Simulation summary

| Crystal | Space group | lab value | Functional | Atomic volume [Å3/atom] |
|---|---|---|---|---|
| LaRh3B2 | P6/mmm | volume = 13.63 Å³/atom (diffraction) | r2SCAN | 13.6 |